{"formula": "Sr2MgRhO6", "sg": "I4/m", "case": "(001) surface plane, top layer MgRhO4, then Sr2O2, from the bulk band edges", "xc": "DFT (r2SCAN)", "surface electron affinity [eV]": 5.52}
{"formula": "Cu4ZrS4", "sg": "I-42m", "case": "(001) surface plane, t_film = 16.0 Å", "xc": "DFT (LDA)", "surface electron affinity [eV]": 4.65}
{"formula": "BaSr3Ti4O12", "sg": "P4/mmm", "case": "(001) surface, ending in TiO2 over SrO, TiO2, SrO, TiO2 and SrO, from the bulk band edges", "xc": "hybrid DFT (HSE06)", "surface electron affinity [eV]": 3.86}
{"formula": "BeZnTe2", "sg": "I-42d", "case": "(110) surface plane, t_film = 8.3 Å", "xc": "TM", "surface electron affinity [eV]": 3.29}
{"formula": "CsMnBiCl6", "sg": "P312", "case": "(11-20) surface, 13.7 Å film", "xc": "AM05", "surface electron affinity [eV]": 3.51}
{"formula": "lithium superoxide", "sg": "Pbca", "case": "(001) surface plane, t_film = 11.0 Å", "xc": "DFT (PBEsol)", "surface electron affinity [eV]": 4.47}
{"formula": "scandium(III) oxide", "sg": "R-3c", "case": "(0001) surface plane, top layer Sc, then 3 O, from the bulk band edges", "xc": "hybrid DFT (HSE06)", "surface electron affinity [eV]": -0.48}
{"formula": "Gd2S3-type yttrium(III) oxide", "sg": "Pnma", "case": "(001) surface plane, t_film = 6.4 Å", "xc": "DFT (PBEsol)", "surface electron affinity [eV]": 3.81, "experiment": "Y2O3 (Ia-3): surface electron affinity 1.84 eV"}
{"formula": "RbAuSeS2", "sg": "C2/c", "case": "(110) surface plane, t_film = 10.9 Å", "xc": "WC", "surface electron affinity [eV]": 3.55}
{"formula": "ordered Mg0.2Zn0.8O", "sg": "Immm", "case": "(010) surface plane, t_film = 6.4 Å", "xc": "DFT (PBEsol)", "surface electron affinity [eV]": 3.87, "experiment": "Mg0.2Zn0.8O (P63mc): surface electron affinity 3.7 eV (film, UPS and UV-vis Tauc gap)"}
{"formula": "WO(PO4)", "sg": "Pna21", "case": "(100) surface plane, top layer O, then P, from the bulk band edges", "xc": "r²SCAN+U", "surface electron affinity [eV]": 7.11}
{"formula": "AgRuO3", "sg": "R-3", "case": "(0001) surface, ending in Ag over 3 O, from the bulk band edges", "xc": "DFT (r2SCAN)", "surface electron affinity [eV]": 4.23}
{"formula": "Y3BiO7", "sg": "P-1", "case": "(001) surface plane, top layer a half-occupied layer of Bi, then O, from the bulk band edges", "xc": "hybrid DFT (HSE06)", "surface electron affinity [eV]": 3.34}
{"formula": "Tl5BiTe4", "case": "film with its surfaces parallel to the (110) planes, approximately 9 Å thick, indexed in the unit cell of the ordered structure", "xc": "HSE12s", "electron affinity [eV]": 3.54}
{"formula": "Ba3AgBiO6", "sg": "R-3c", "case": "(11-20) surface plane, top layer Ba2O2, then Ba, from the bulk band edges", "xc": "DFT (r2SCAN)", "surface electron affinity [eV]": 1.85}
{"formula": "Ba2Cu(BO3)2", "sg": "C2/m", "case": "(001) surface plane, top layer Ba, then 2 O, from the bulk band edges", "xc": "DFT (r2SCAN)", "surface electron affinity [eV]": 2.01}
{"formula": "delafossite ScAgO2", "sg": "R-3m", "case": "(11-20) surface plane, t_film = 8.0 Å", "xc": "DFT (PBEsol)", "surface electron affinity [eV]": 2.55}
{"formula": "Zr6O11", "sg": "Pmm2", "case": "(100) surface plane, top layer Zr2O4 (out of Zr3O6), then Zr3O5, from the bulk band edges", "xc": "DFT (r2SCAN)", "surface electron affinity [eV]": 2.30}
{"formula": "SnCdSe2", "case": "isolated sheet", "xc": "DFT (r2SCAN)", "remark": "doubtful", "electron affinity [eV]": 4.37}
{"formula": "SrBe2N2", "sg": "I4/mcm", "case": "(100) surface plane, t_film = 11.2 Å", "xc": "DFT (r2SCAN)", "surface electron affinity [eV]": 2.69}
{"formula": "Sr2Ag2PBi", "sg": "P3m1", "case": "(11-20) surface plane, t_film = 4.6 Å", "xc": "N12", "surface electron affinity [eV]": 2.25}
{"formula": "SrAg2SnSe3S", "sg": "P1", "case": "(1-11) surface plane, top layer SeS, then SrAg2Sn, from the bulk band edges", "xc": "hybrid DFT (HSE06)", "surface electron affinity [eV]": 4.52}
{"formula": "CaZnSn", "sg": "Pnma", "case": "(001) surface plane, t_film = 4.0 Å", "xc": "AM05", "surface electron affinity [eV]": 1.89}
{"formula": "La3FeInS7", "sg": "P63", "case": "(10-10) surface, ending in half a plane of Fe over S, S, S, La, LaS, InS, La, S, S, S, S, La, InS, LaS, La, S, S, S, 2 Fe and S, from the bulk band edges", "xc": "hybrid DFT (HSE06)", "surface electron affinity [eV]": 3.28}